CuCdPtTiO6 (space group P2221) (temperature: 300) was studied in Boltzmann equation in PET-MAD, on a structure that the potential relaxed and DFT didn't, where its relative weight of the Wigner coherence term in κ$_{lat}$ at 300 K (BTE with an ML interatomic potential) equals 11.54 %, its 4-phonon scattering normalised by total scattering for heat-transporting modes at 300 K (phonon Boltzmann equation, MLFF) equals 10.5 %, its κ-weighted median phonon MFP (MLIP, BTE, 300 K) equals 20.2 nm, its a-axis lattice thermal conductivity at 300 K (BTE, machine-learned potential) equals 8.17 W/mK, its κ$_{L}$ along b at 300 K (BTE, MLIP) equals 2.98 W/mK and its lattice thermal conductivity along [001] at 300 K obtained by solving the BTE with MLIP force constants equals 6.13 W/mK. Ag2NiVSe4 (space group P-42m) was studied in r²SCAN+rVV10, where its ΔE$_{hull}$ equals 85 meV atom⁻¹, its crystal binding energy relative to isolated atoms equals 3.77 eV atom⁻¹ and its crystallographic density D$_{x}$ equals 5.28 g cm⁻³. Within DD-PBE0, Li$_{3}$NbS$_{3}$Se (space group R3m) is found to have a calculated energy band gap of 4.9 eV. Rh$_{2}$B (space group Pnnm) was studied in HSE12, where its V/N equals 12 Å³ per atom. Within r2SCAN meta-GGA, Ge$_{2}$SiS$_{6}$ (space group Ibam) (remark: has imaginary modes) is found to have a most imaginary phonon frequency of -30 1/cm, an upper limit of the phonon spectrum of 613 1/cm and a highest LO phonon frequency at Γ of 613 1/cm. Within r²SCAN+U, LiVO$_{2}$ (space group C2/m) (at 300 K) is found to have a lattice thermal conductivity along the a axis within a single 100 nm grain of 10 W/mK, an intragrain lattice thermal conductivity along b for a grain size of 100 nm of 11 W/mK and a lattice thermal conductivity κ$_{L}$ of an individual 100 nm crystallite along the c axis of 4.8 W/mK. Within r2SCAN meta-GGA, Zr$_{3}$AlN (space group Cmcm) (at 300 K) is found to have a size of cubic forces relative to harmonic forces in per cent for classical thermal motion of 13, a Γ$_{4ph}$ as a percentage of Γ$_{total}$ for heat-carrying phonons of 3 and a coherence contribution to lattice thermal conductivity in percent of 1. MnP-type PdGe (space group Pnma) was studied in r²SCAN0, where its E$_{form}$ equals -0.5 eV atom⁻¹. YbZnF$_{4}$ (space group P2$_{1}$/c) was studied in r2SCAN meta-GGA, where its Yb 5d orbital occupancy per atom equals 0.9, its occupied Yb 5d band center relative to the Fermi level equals -7.39 eV, its Yb 4f orbital occupancy per atom equals 13.5, its occupied Yb 4f band center relative to the Fermi level equals -1.07 eV, its Zn 3d orbital occupancy per atom equals 10 and its occupied Zn 3d band center relative to the Fermi level equals -7.54 eV. Li$_{2}$ScTlS$_{2}$Se$_{2}$ (space group P1) (-2.25% uniaxial strain along [010]) was studied in PET-MAD-S 1.6 (machine-learned potential), where its minimum optical phonon frequency ω$_{min}$ at the Γ point (imaginary modes negative) equals 63.92 1/cm. Rb$_{3}$CuHg$_{2}$Cl$_{9}$ (space group C2/m) was studied in r²SCAN+U+rVV10, where its mean net atomic charge of Rb from Bader analysis equals 0.88 e, its mean net atomic charge of Cu from Bader analysis equals 1.01 e, its mean net atomic charge of Hg from Bader analysis equals 0.95 e and its mean net atomic charge of Cl from Bader analysis equals -0.62 e. Experiment gives Pb4(BO3)2(SO4) (P21/c) a volume of 14.55 Å³/atom (294 K, diffraction). Within LAK, Pb$_{4}$(BO$_{3}$)$_{2}$(SO$_{4}$) (space group P2$_{1}$/c) is found to have a V/N of 15 Å³ per atom. CuH10As4O16 (space group P-1) was studied in r²SCAN+U+rVV10, where its Cu 3d orbital occupancy per atom equals 9.2, its occupied Cu 3d band center relative to the valence band maximum equals -2.76 eV, its H 1s orbital occupancy per atom equals 0.3, its occupied H 1s band center relative to the valence band maximum equals -6.83 eV, its As 4s orbital occupancy per atom equals 0.6 and its occupied As 4s band center relative to the valence band maximum equals -9.43 eV. Ti$_{2}$ZnN (space group P6$_{3}$/mmc) was studied in r2SCAN meta-GGA, where its rms thermal displacement of Ti atoms parallel to c at 298 K equals 0.062 Å, its 298 K rms displacement ⟨u_⊥c²⟩^(1/2) of titanium atoms equals 0.057 Å, its rms thermal displacement of Zn atoms parallel to c at 298 K equals 0.067 Å, its 298 K rms displacement ⟨u_⊥c²⟩^(1/2) of zinc atoms equals 0.121 Å, its rms thermal displacement of N atoms parallel to c at 298 K equals 0.070 Å and its 298 K rms displacement ⟨u_⊥c²⟩^(1/2) of nitrogen atoms equals 0.059 Å. Cs$_{3}$WCl$_{2}$F$_{6}$ (space group C2/m) was studied in HSE06 hybrid DFT, where its largest absolute integrated magnetization in any W atomic sphere equals 0.44 μB. Ca$_{2}$Au$_{4}$Ga$_{3}$Ge (space group P$\bar{4}$m2) was studied in r2SCAN meta-GGA, where its ε$_{2}$ at 0.5 eV excluding the intraband (Drude) term equals 74, its ε$_{2}$ at 0.75 eV excluding the intraband (Drude) term equals 60, its ε$_{2}$ at 1 eV excluding the intraband (Drude) term equals 42, its ε$_{2}$ at 1.25 eV excluding the intraband (Drude) term equals 32, its ε$_{2}$ at 1.5 eV excluding the intraband (Drude) term equals 24 and its ε$_{2}$ at 2 eV excluding the intraband (Drude) term equals 13. HgPb2SnTe4 (space group P4mm) was studied in r2SCAN meta-GGA, where its V/N equals 33 Å³ per atom. Within r2SCAN meta-GGA, V3Ta5 (space group P4/mmm) is found to have a DOS within ~0.2 eV of E$_{F}$ of 1.559 states/eV per atom. potassamide (space group P2$_{1}$/m) was studied in r²SCAN+rVV10, where its upper limit of the phonon spectrum equals 3440 1/cm, its phonon band centre equals 885 1/cm, its Θ$_{D}$ from the first moment of the phonon DOS equals 1697 K, its largest phonon band gap equals 1745 1/cm, its zero-point vibrational energy (ZPVE) equals 164.6 meV atom⁻¹ and its constant-volume specific heat capacity at 298 K equals 1.17 J g⁻¹ K⁻¹. SeF (space group P1) was studied in r²SCAN+rVV10, where its elastic modulus c$_{11}$ equals 47.8 GPa, its elastic modulus c$_{12}$ equals 6.3 GPa, its elastic modulus c$_{13}$ equals 7.5 GPa, its elastic modulus c$_{22}$ equals 20.9 GPa, its elastic modulus c$_{23}$ equals 7.9 GPa and its elastic modulus c$_{33}$ equals 17.2 GPa. Within r2SCAN meta-GGA, SrPdZnGa (space group R3m) is found to have an orbital-resolved DOS at E$_{F}$ for Sr 4d (eV⁻¹ per Sr atom) of 0.41, an orbital-resolved DOS at E$_{F}$ for Pd 4d (eV⁻¹ per Pd atom) of 0.19, an orbital-resolved DOS at E$_{F}$ for Zn 3d (eV⁻¹ per Zn atom) of 0.012, an orbital-resolved DOS at E$_{F}$ for Ga 4s (eV⁻¹ per Ga atom) of 0.034 and an orbital-resolved DOS at E$_{F}$ for Ga 4p (eV⁻¹ per Ga atom) of 0.92. ordered Mg$_{0.25}$Hg$_{0.75}$S$_{0.5}$Te$_{0.5}$ (space group R3m) (+2% biaxial strain in the (0001) plane) was studied in r2SCAN meta-GGA, where its calculated energy band gap equals 0.0 eV. Within HSE06+SOC, cubic Hf3N4 (space group I-43d) is found to have an intrinsic conductivity per unit relaxation time (σ/τ) at T = 900 K of 7.9e-05 ×10¹⁸ per Ω m s. Within r2SCAN meta-GGA, MgPtGa (space group P6$_{3}$/mmc) is found to have an ε$_{2}$ at 0.5 eV excluding the intraband (Drude) term of 65, an ε$_{2}$ at 0.75 eV excluding the intraband (Drude) term of 55, an ε$_{2}$ at 1 eV excluding the intraband (Drude) term of 30, an ε$_{2}$ at 1.25 eV excluding the intraband (Drude) term of 20, an ε$_{2}$ at 1.5 eV excluding the intraband (Drude) term of 19 and an ε$_{2}$ at 2 eV excluding the intraband (Drude) term of 9.2.